[experimental] SnO (B10 type, P4/nmm, 4 atoms per cell): cell volume V = 69.97 Å³, or 17.49 Å³ per atom
[experimental] Th (β, bcc (A2), Im-3m, 2 atoms per cell, 1673 K): cell volume V = 69.93 Å³, or 34.97 Å³ per atom
[experimental] Ca2Bi (I4/mmm, 12 atoms per cell, diffraction): cell volume V = 368.5 Å³, or 30.71 Å³ per atom
[experimental] SrSiO3 (C2/c, Z = 12, 293 K, diffraction): cell volume V = 895.2 Å³, or 14.92 Å³ per atom
[experimental] Am2O3 (hexagonal, P-3m1, Z = 1): cell volume V = 75.34 Å³, or 15.07 Å³ per atom
[experimental] Ti4Co2O (E9_3, Fd-3m, Z = 16): cell volume V = 1443 Å³, or 12.88 Å³ per atom
[experimental] CeCo2P2 (I4/mmm, Z = 2, 2 K, neutron powder diffraction): cell volume V = 144.2 Å³, or 14.42 Å³ per atom
[experimental] C (graphite, P63/mmc, 4 atoms per cell, 288 K, natural specimen, X-ray diffraction): cell volume V = 35.19 Å³, or 8.80 Å³ per atom
[experimental] CrGa (R-3m, hexagonal axes, 78 atoms per cell, diffraction): cell volume V = 1075 Å³, or 13.78 Å³ per atom
[experimental] FePO4 (high-quartz, P6422, Z = 3, high-temperature form): cell volume V = 263.2 Å³, or 14.62 Å³ per atom
[experimental] USi2 (I41/amd, 12 atoms per cell): cell volume V = 217.7 Å³, or 18.14 Å³ per atom
[experimental] GaMo4S8 (F-43m, 52 atoms per cell, diffraction): cell volume V = 924 Å³, or 17.77 Å³ per atom
[experimental] Nb3Ga (Pm-3n, 8 atoms per cell): cell volume V = 137.6 Å³, or 17.20 Å³ per atom
[experimental] Ir2Sn3Te3 (R-3, hexagonal axes, 96 atoms per cell, 295 K, synchrotron powder XRD): cell volume V = 2437 Å³, or 25.39 Å³ per atom
[experimental] Cs2PtI6 (Fm-3m, Z = 4, diffraction): cell volume V = 1389 Å³, or 38.59 Å³ per atom
[experimental] Rb2Mg2(SO4)3 (langbeinite, P213, 76 atoms per cell): cell volume V = 1002 Å³, or 13.18 Å³ per atom
[experimental] Al3Yb (ordered Cu3Au type, Pm-3m, 4 atoms per cell): cell volume V = 74.28 Å³, or 18.57 Å³ per atom
[experimental] Rh2O3 (R-3c, hexagonal axes, 30 atoms per cell, powder): cell volume V = 312.1 Å³, or 10.40 Å³ per atom
[experimental] Rh3Ta (L1_2, Pm-3m, Z = 1): cell volume V = 57.51 Å³, or 14.38 Å³ per atom
[experimental] NaSn2F5 (P42/nbc, Z = 8, diffraction): cell volume V = 1113 Å³, or 17.40 Å³ per atom
[experimental] MgInBr3 (Pnma, 20 atoms per cell, diffraction): cell volume V = 573.8 Å³, or 28.69 Å³ per atom
[experimental] C5H9N5S (P21/c, 80 atoms per cell, 120 K, diffraction): cell volume V = 729.8 Å³, or 9.12 Å³ per atom
[experimental] RbSb2F7 (P21/c, Z = 4, diffraction): cell volume V = 719.9 Å³, or 18.00 Å³ per atom
[experimental] Ba2Nb5O9 (P4/mmm, 16 atoms per cell, diffraction): cell volume V = 212.7 Å³, or 13.29 Å³ per atom
[experimental] Sm2O3 (I213, Z = 16, diffraction): cell volume V = 1277 Å³, or 15.97 Å³ per atom
[experimental] H2CICl (Pna21, 40 atoms per cell, 180 K, diffraction): cell volume V = 828.4 Å³, or 20.71 Å³ per atom
[experimental] Fe3Al (face-centred cubic, Fm-3m, 16 atoms per cell): cell volume V = 193.1 Å³, or 12.07 Å³ per atom
[experimental] PrSnPd (Pnma, Z = 4, diffraction): cell volume V = 279.1 Å³, or 23.26 Å³ per atom
[experimental] TbMgNi4 (F-43m, Z = 4, 295 K, powder X-ray diffraction): cell volume V = 346 Å³, or 14.42 Å³ per atom
[experimental] RbYTe2 (P63/mmc, 8 atoms per cell): cell volume V = 293.9 Å³, or 36.73 Å³ per atom
[experimental] Cr2O3 (eskolaite, R-3c, hexagonal axes, Z = 6, natural mineral, about 5% V for Cr): cell volume V = 290.6 Å³, or 9.69 Å³ per atom
[experimental] HgI2O6 (P21, 18 atoms per cell, diffraction): cell volume V = 283 Å³, or 15.72 Å³ per atom